r2SCAN+rVV10 gives CsNa2Sb (#59) a net magnetization of 0.00 Bohr magnetons per atom.
r2SCAN+SOC gives In5B2Sb3As4 (#160) (remark: doubtful: it includes the strain energy of another functional's geometry) a heat of formation of 0.06 eV/atom.
DFT-r2SCAN predicts that Mg3Be8Al6Ge2N16 (#164) has an effective hole mass mh* along the direction of smallest mass of 1.29 mₑ, a hole DOS mass of 4.84 mₑ, a VB1–VB2 splitting at the VBM of 0.00 eV, a smallest separation ΔE_min to the next band for near-edge hole states of 0.00 eV and an absolute VBM offset between spin channels of 0.00 eV.
DFT-r2SCAN predicts that Ba2Hf3O8 (#12) has an electronic part of the relative permittivity at the r²SCAN level of 3.63.
DFT-r2SCAN gives Ca2AgAu3Al4 (#115) a plasma energy of 5.17 eV, a root mean square (RMS) electron velocity on the Fermi surface of 7.16 ×10⁵ m/s, a λ × ρ0 of 13.6 ×10⁻¹⁶ Ω m², a min. plasma freq. of 3.12 eV, a highest plasma frequency ωp in any direction of 5.94 eV and a ρλ along the most favorable axis of 10.3 ×10⁻¹⁶ Ω m².
DFT-r2SCAN gives AgCuHgGeSe4 (#82) (+1% biaxial strain parallel to (100), zero out-of-plane strain) a lowest zone-center optical phonon frequency (negative if imaginary) of 26.99 cm⁻¹.
DFT-HSE06 gives LiEuIrH6 (#216) a calculated lowest direct bandgap of 1.63 eV.
r2SCAN+rVV10 predicts that EuRe2O8 (#164) has a Vzz(Eu) of 10.2 ×10²¹ V/m², a Eu quadrupolar asymmetry parameter ηQ of 0.00, an unsigned quadrupole coupling constant (QCC) of Eu of 222 MHz, a frequency of the uppermost Eu NQR line of 66.7 MHz, a Vzz(Re) of 12.6 ×10²¹ V/m² and a Re quadrupolar asymmetry parameter ηQ of 0.00.
r2SCAN with HSE06 band edges gives the point defect F_Se in chalcopyrite silver selenogallate (in the growth regime where the defect forms most readily) a defect formation energy E^f for a mid-gap Fermi level of 1.23 eV.
r2SCAN+rVV10 with HSE06 band edges gives Si on Al's site in AuAlTe2 (Ibam) a number of unpaired electrons in the +1 charge state of 0.00 and a number of unpaired electrons in the 0 charge state of 1.
r2SCAN+U gives Na2Ti3Cl8 (#12) a mean Bader charge on sodium atoms of 0.89 e, a mean Bader charge on titanium atoms of 1.54 e and a mean Bader charge on chlorine atoms of -0.80 e.
r2SCAN+U predicts that RaYCuFeO5 (#99) has an electron density-of-states effective mass of 2.2 mₑ, an effective conduction band density of states (300 K) of 8.3e+19 per cm³, a gap to the next-higher conduction band in the same spin channel of 1.89 eV, a hole effective mass mh* of 0.56 mₑ, a hole DOS effective mass of 2.5 mₑ and a valence band effective density of states Nv at 300 K of 1e+20 per cm³.
DFT-r2SCAN gives Cr6GaAs (#148) a Cr 3d projected DOS at the Fermi level (states/eV per Cr atom) of 0.20, a Ga 4s projected DOS at the Fermi level (states/eV per Ga atom) of 0.029, a Ga 4p projected DOS at the Fermi level (states/eV per Ga atom) of 0.16, an As 4s projected DOS at the Fermi level (states/eV per As atom) of 0.023 and an As 4p projected DOS at the Fermi level (states/eV per As atom) of 0.095.
r2SCAN+U predicts that MnPtO4 (#13) has a shear modulus μ of 120 GPa and a Young's modulus of elasticity of 309 GPa.
DFT-HSE06 gives Hg8ZnTe9 (#5) a calculated bandgap of 0.97 eV.
DFT-PBE gives KAg2SbS4 (#121) a lattice constant a of 6.784 Å and a c lattice constant of 9.256 Å. In experiments on it, a = 6.886, c = 8.438 Å (crystal structure determination).
DFT-r2SCAN gives Hf2MnPd9 (#123) a magnitude of the Mn spin magnetic moment with spin-orbit coupling of 4.26 μ_B and a net spin moment with SOC of 4.48 μB per formula unit.
r2SCAN+rVV10 predicts that K2PbNpS4 (#10) has an energy above the convex hull of 0.0 meV/atom, a cohesive energy of the solid of 4.27 eV/atom, a density ρ of 4.97 g/cm3 and a formation energy per atom including spin-orbit coupling of -1.464 eV/atom.
DFT-PBEsol gives Lu2VAsO8 (I-4m2) a stiffness matrix element C44 of 56.90 GPa, a highest phonon frequency at q = 0 for the cell used in the calculation of 899.8 cm⁻¹, a νH of 0.322, a polycrystalline longitudinal elastic wave velocity vl of 5.844 km/s, a polycrystalline shear wave velocity of 2.994 km/s and a Debye temperature from elastic constants of 428.1 K.
DFT-HSE06 gives a substitutionally disordered alloy of W0.238Mo0.762S2 (#194) a bandgap calculated with spin–orbit coupling (SOC) of 1.45 eV, a calculated minimum of Ec(k) − Ev(k) over the k-points evaluated of 2.15 eV, a calculated Eg bowing factor of 0.24 eV and a bowing parameter with spin-orbit coupling of 0.31 eV.
DFT (LDA) predicts that HfZrVTe6 (#146) has an average DOS within approximately ±0.4 eV of the Fermi level of 0.517 states/eV per atom, a degree of spin polarisation around EF of 47.86 % and a maximum site-projected spin moment of 1.416 μ_B.
DFT-r2SCAN gives RbPuMo2O8 (#164) an energy above the convex hull of 31 meV/atom, a cohesive energy of the solid of 5.68 eV/atom, a density ρ of 4.41 g/cm3 and a formation energy per atom including spin-orbit coupling of -2.499 eV/atom.
r2SCAN+rVV10 predicts that TlIn4I5 (R-3m) has an effective mass of holes in the a–b plane of 0.29 mₑ and a c-axis hole mass mh,c of 0.31 mₑ.
DFT-r2SCAN gives Na2Sb4O7 (#15) a clamped-ion dielectric permittivity ε(∞) of 3.72, a lattice contribution to the static dielectric constant of 11.1, a RI of 1.93, a n_max − n_min of 0.172, a sub-bandgap reflectance of 0.101 and an electronic polarizability αe of 27.1 Å³ per formula unit.